First-principles data

Bi6PbO12 (No. 148) | r²SCAN+rVV10 | ρ: 9.45 g/cm3 | energy relative to competing phases: 82 meV atom⁻¹ | cohesive energy Ec: 3.90 eV/atom | density of states at the Fermi energy: 0.48 per eV per atom
Zn on AlAs(110) | r²SCAN with HSE06 band edges (remark: this method failed a lab check: a barrier's change between two contacts on one III–V crystal; this method failed a lab check: a barrier's change between two nitrides or other such compounds on Si or Ge) | n-type Schottky barrier: 0.96 eV | p-type Schottky barrier: 1.03 eV
orthorhombic neodymium manganite | r²SCAN+U | Pugh's ratio B/G: 2.20 | longitudinal speed of sound: 5.99 km s⁻¹ | vt: 3.18 km s⁻¹ | average speed of sound: 3.56 km s⁻¹ | Debye temperature: 462 K | κL,min: 1.3 W m⁻¹ K⁻¹
pyrite-type GeN2 (Pa-3), N vacancy, in equilibrium with the phases into which the crystal would decompose | r²SCAN with HSE06 band edges | formation energy (EF = Eg/2): 1.85 eV
C20H4F10O6 (P21/c), H vacancy, site 4e at 0.15 0.67 0.42 | r²SCAN+rVV10 with HSE06 band edges | zero-phonon line for hole capture in charge state -1: 3.83 eV | Franck–Condon shift for hole capture at charge -1: 0.37 eV | average phonon energy for hole capture in charge state -1: 120 meV | classical hole capture barrier from the configuration coordinate diagram (initial charge -1): 7.96 eV | free-to-bound emission peak (radiative hole capture, initial q = -1): 3.46 eV | emission linewidth at 300 K for hole capture by the -1 charge state: 0.50 eV
C10H14N2O3 (No. 2) | r²SCAN+rVV10 shifted to the HSE06 gap | n∞: 1.85 | high-frequency relative permittivity: 3.41 | refractive index at 589 nm: 2.01 | long-wavelength birefringence: 0.636 | optical birefringence at 589 nm: 0.965 | direct-transition absorption onset at α = 1 × 10⁴ cm⁻¹: 2.91 eV
GaAs/Mg0.875Hg0.125S heterojunction, (110) orientation, at the in-plane lattice constant of GaAs | HSE06+SOC (remark: this method failed a lab check: barrier for electrons) | band offset CBM(second layer) − CBM(first layer): 0.034 eV
IrLaSr2O6 (No. 148) | DFT-r2SCAN | volume per atom: 14.8 Å³/atom
Ni2Ca2Ge3 (No. 63) | DFT-r2SCAN | Im ε_inter at ħω = 3 eV: 14 | Im ε_inter at ħω = 5 eV: 9.0
C16H11NO2 (No. 2) | r²SCAN+rVV10 | electron band mass: 3.50 m_0
InZn4Pd3La2 (No. 115) | DFT-r2SCAN (remark: metallic, and in good metals electrons carry most of the heat) | Pugh's ratio B/G: 5.14 | longitudinal speed of sound: 3.76 km s⁻¹ | vt: 1.48 km s⁻¹ | average speed of sound: 1.68 km s⁻¹ | Debye temperature: 184 K | κL,min: 0.51 W m⁻¹ K⁻¹
CuInZrS3 (P21/m) | DFT-r2SCAN | Cu–S nearest-neighbor distance: 2.30 Å | Zr–S nearest-neighbor distance: 2.50 Å | In–S nearest-neighbor distance: 3.16 Å
IrRhFeW (No. 119) | DFT-r2SCAN | DOS at the Fermi level: 0.52 per eV per atom
ordered CdSe0.5Te0.5 (No. 25), neutral Cd vacancy (VCd) (site 1 of 6), periodic cell with 24 atoms | r²SCAN+D3(BJ) | calculated widest band gap in the vicinity of the Fermi level: 1.107 eV | calculated energy of the lowest unoccupied state relative to the highest occupied state: 0.000 eV
CmPoBr (P4/nmm) | r²SCAN+rVV10 | m*_DOS (electrons): 0.25 m_0 | NC (300 K): 3.2e+18 per cm³ | energy separation to the next conduction band of the same spin: 0.85 eV | absolute energy difference between the majority- and minority-spin conduction band edges: 0.42 eV | hole effective mass mh*: 0.32 m_0 | valence band DOS mass: 0.75 m_0
Hf4GaS8 (No. 216) | DFT-r2SCAN | calculated energy gap including spin-orbit interaction: 0.00 eV
Mg4RbSb3 (No. 123) | mTASK | calculated VBM–CBM gap: 1.97 eV
Y5S4 (No. 166) | DFT-r2SCAN | bare intraband plasma frequency ħω_p: 3.35 eV | lowest principal unscreened plasma frequency: 2.64 eV | lowest plasmon energy: 12.97 eV | quasi-static Q_LSPR (−ε1/ε2) at 633 nm: 1.5 | percentage of solar radiation absorbed by an opaque slab: 34 % | T_vis of a 10 nm film: 63 %
Zn2TaN3 (Cmc21), interstitial H | r²SCAN with HSE06 band edges | (-/+) level relative to the valence band maximum: 2.70 eV | (-/+) level's depth below the conduction band minimum: 0.79 eV
titanite-type CaSi2O5 (No. 15) | revPBE+D3 | ΔHf: -2.88 eV/atom; vs experimental value: CaSi2O5 (P-1): formation enthalpy -2483 kJ/mol (by high-temperature oxide melt calorimetry)
MgPSeS2 (No. 12), N atom occupying a S lattice site (NS), optimal growth conditions for forming the defect | r²SCAN+rVV10 with HSE06 band edges (remark: further charges may be stable) | ΔEf(q = +1) with the Fermi energy at the VBM: 1.81 eV | ΔEf(q = 0) with the Fermi energy at the VBM: 2.58 eV | ΔEf(q = -1) with the Fermi energy at the VBM: 3.31 eV
TeSe2 (No. 164), CB electrons | HSE06+SOC | S (600 K, doping 1e+18 cm⁻³): -57 uV/K | S (600 K, doping 1e+19 cm⁻³): -126 uV/K | S (600 K, doping 1e+20 cm⁻³): -83 uV/K
CrBa2O5 (No. 107) | DFT-r2SCAN | ab-plane hole mass: 4.7 m_0 | hole effective mass along [001]: 20 m_0
MoB2O6 (No. 72) | r²SCAN shifted to the HSE06 gap | a-axis refractive index at 589 nm: 1.92 | n (E ∥ b, λ = 589 nm): 2.05 | refractive index n in the crystallographic c direction at λ = 589 nm: 2.11